Computed values

Hg1 P2 Sr2 [Cmc2_1] was studied in HSE06 hybrid DFT, where its theoretical smallest valence-to-conduction band separation at the same k-point equals 1.07 eV, its bandgap calculated with spin–orbit coupling (SOC) equals 1.08 eV and its theoretical minimum direct band gap with spin-orbit coupling equals 1.08 eV.
Within PET-MAD-S 1.6 (machine-learned potential), Rh4PtAl5 [P4/mmm] is found to have a wavenumber of the lowest-lying optical phonon at the Brillouin zone centre (negative if imaginary) of 64.91 cm^-1.
An electron trapped by its own lattice distortion in tetragonal zinc orthotitanate was studied in r2SCAN meta-GGA, where its trapping energy E_trap equals 0.32 eV, its trap level below the conduction band edge equals 1.06 eV and its lattice distortion energy equals 0.74 eV.
Within r2SCAN meta-GGA, Ga1 Ir1 Ru1 Zn1 [F-43m] is found to have a logarithmic volume derivative of the magnetic moment of 15.3 and a bulk modulus of elasticity of 228 GPa.
Within HSE06 hybrid DFT, Tl2Fe(SO4)2·6H2O Tutton salt is found to have a largest sphere-integrated Fe moment magnitude of 3.49 Bohr magnetons.
Within r2SCAN+U, F5 Ni1 Y1 [C2/c] is found to have a Bader partial charge averaged over Y sites of 2.42 e, a Bader partial charge averaged over Ni sites of 1.52 e and a Bader partial charge averaged over F sites of -0.79 e.
Within r2SCAN with HSE06 band edges, Cu vacancy in Cu2InAlS4 [I-42m] (in the growth that favours it most) is found to have a midgap formation energy of 0.05 eV.
orthorhombic holmium aluminate was studied in r2SCAN meta-GGA, where its mean onsite force constant of the holmium atoms equals 257 N/m, its mean onsite force constant of the aluminum atoms equals 327 N/m and its mean onsite force constant of the oxygen atoms equals 237 N/m.
The (010) surface of Ag2 S3 Te1 [Cc] (5.7 Å thick film) was studied in r2SCAN+D3(BJ)-ATM+SOC (remark: doubtful: it includes the strain energy of another functional's geometry), where its γ_surf equals 0.35 J/m2.
Within HSE06 hybrid DFT, the Co_i defect in monoclinic zirconia [P2_1/c] is found to have a transition level ε(+3/+2) measured from the VBM of 1.13 eV, a transition level ε(+3/+2) measured down from the CBM of 4.13 eV, a transition level ε(+2/+1) measured from the VBM of 3.07 eV, a transition level ε(+2/+1) measured down from the CBM of 2.19 eV, a transition level ε(+1/0) measured from the VBM of 4.41 eV and a donor ionization energy (+1/0) of 0.84 eV.
Within r2SCAN meta-GGA, JDF-L1 (Na2TiSi4O11·2H2O) is found to have a Ti 3d orbital occupancy per atom of 2.0, a band center ε_3d − E_VBM of occupied Ti states of -2.20 eV, a H 1s orbital occupancy per atom of 0.4, a band center ε_1s − E_VBM of occupied H states of -6.43 eV, a Si 3p orbital occupancy per atom of 0.9 and a band center ε_3p − E_VBM of occupied Si states of -4.61 eV.
Within AK13, Mg4SSe2Te [R3m] is found to have a mh* (harmonic average over directions) of 0.682 m0.
Within HSE06 hybrid DFT, manganese aluminum boride MAB phase ((100) in-plane biaxial strain of -2.4%) is found to have a theoretical energy band gap of 0.00 eV. Measurements on unstrained Mn2AlB2 (Cmmm) find a band gap of 0 eV (metallic, no gap).
F7 Sb2 [P2_1/m] was studied in r2SCAN and r2SCAN+rVV10, where its highest polar longitudinal optical phonon frequency equals 686 cm^-1.
Within r2SCAN+D3(BJ), Mo1 Se4 Ta1 [P-6m2] is found to have an E_form of -0.83 eV/atom.
Ca1 Se4 Sr3 [Pm-3m] was studied in CHGNet 0.3.0 (machine-learned potential), where its mean atomic volume equals 30.4 Å^3/atom.
Within r2SCAN with HSE06 band edges, the N_i defect in anosovite-type tantalum(V) nitride (reservoirs: phases into which the host would decompose) is found to have a formation energy E_f of the defect with charge +1 for a Fermi level at the top of the valence band of 2.05 eV, a formation energy E_f of the defect with charge 0 for a Fermi level at the top of the valence band of 3.07 eV, a formation energy E_f of the defect with charge -1 for a Fermi level at the top of the valence band of 5.21 eV, a formation energy E_f of the defect with charge -2 for a Fermi level at the top of the valence band of 8.16 eV and a formation energy E_f of the defect with charge -3 for a Fermi level at the top of the valence band of 9.54 eV.
A slab cut parallel to the (010) plane of Ca3 Pd1 (roughly 10 Å in thickness, outermost Ca sites occupied by Sr) was studied in HSE06 hybrid DFT, where its theoretical energy band gap equals 0.00 eV.
Ag2 Cs4 P1 Sb1 [Amm2] was studied in r2SCAN+rVV10 shifted to the HSE06 gap, where its static refractive index n(0) equals 2.57, its high-frequency dielectric constant equals 6.59, its RI at 589 nm equals 3.20, its zero-frequency electronic birefringence Δn(0) equals 0.327, its refractive-index anisotropy at 589 nm equals 0.869 and its optical absorption edge at 1 μm⁻¹ (direct transitions only) equals 1.90 eV.
Ge3 Si6 Sn1 [R3m] ((0001) in-plane biaxial strain of -1.2%) was studied in HSE06 hybrid DFT, where its theoretical energy band gap equals 0.50 eV.
Within HSE06 hybrid DFT, Pt4 Sb4 Ti2 Zr1 [I-42m] is found to have a theoretical smallest valence-to-conduction band separation at the same k-point of 1.90 eV, a bandgap calculated with spin–orbit coupling (SOC) of 1.41 eV and a theoretical minimum direct band gap with spin-orbit coupling of 1.77 eV.
Co1 Cu1 F6 Mg1 [C2/c] was studied in HSE06 hybrid DFT, where its high-frequency dielectric constant equals 2.31, its optical index n equals 1.52, its optical anisotropy Δn equals 0.029, its R (below Eg) equals 0.043 and its electronic polarizability αe equals 7.27 Å³ per formula unit.
Hf3Ti2Zn [Cmmm] was studied in r2SCAN meta-GGA, where its absolute value of eQV_zz/h at the zinc nucleus equals 6.72 MHz and its highest Zn NQR frequency equals 1.83 MHz.
Hg0.5625Zn0.4375Se/CdS0.4375Se0.5625 on CdS0.4375Se0.5625(001) was studied in HSE06+SOC, where its conduction band offset ΔEc (positive if lower in the first layer) equals 0.478 eV, its valence band offset ΔEv (positive if lower in the second layer) equals 0.527 eV, its theoretical Eg(first layer) equals 0.636 eV and its theoretical Eg(second layer) equals 1.641 eV.
The In_Cd defect in Cd1 Se2 Zn1 [Cm] (Wyckoff position 2a at (0, 0, 0), chemical potentials most favourable to the defect) was studied in r2SCAN+rVV10 with HSE06 band edges, where its midgap formation energy equals -0.23 eV.
Within DFT (PBEsol), Bi1 Sb1 U1 [P4/nmm] (+3.6% biaxial (100) strain at constant perpendicular cell length) is found to have a DOS within ~0.2 eV of EF of 2.753 states/eV per atom, a spin polarization near the Fermi level of 86.46 %, a largest local spin magnetic moment μ_spin of 2.040 Bohr magnetons, a strain energy Es of 32.02 meV atom⁻¹ and an average in-plane stress (tensile positive) of 4.846 GPa.
Ni2 O4 Zn1 [I4_1/a] (gap: own, wavelength: 248, period: 100, width: 30, height: 150) was studied in r2SCAN with the gap of VASP's r2SCAN, with independent particles, where its n_film(248 nm) equals 1.95 and its extinction coefficient k of the film at 248 nm equals 1.46.
B3 F1 O10 Pb6 [Pbcm] was studied in r2SCAN meta-GGA, where its average Bader volume of Pb equals 25.2 Å3, its average Bader volume of B equals 1.7 Å3, its average Bader volume of O equals 15.3 Å3 and its average Bader volume of F equals 20.1 Å3.
Within r2SCAN with independent particles and HSE06's gap, where absorption reaches 1 per μm, manganese orthosilicate [Fddd] (gap: HSE06, wavelength: 589, thickness: 500) (remark: by direct transitions alone, 0.63 eV above the indirect gap) is found to have an optical absorption edge taken at α = 1 μm⁻¹ of 4.24 eV.
Within r2SCAN+SOC, electrons in Ba3GeO5 [I4/mcm] is found to have a highest power factor normalised by the relaxation time at 300 K with a Seebeck coefficient of magnitude no less than 100 microvolts per K of 14 ×10¹⁰ W/(m K² s).
Ga3 Ir2 Pd1 [P4/mmm] was studied in r2SCAN meta-GGA, where its DOS at the Fermi level (SOC included) equals 0.22 per eV per atom.
Nb1 Pd4 Zr5 [P4/mmm] was studied in r2SCAN meta-GGA, where its saturation magnetisation μ_0M_s equals 0.023 T and its spin polarisation at the Fermi level equals 0.0 %.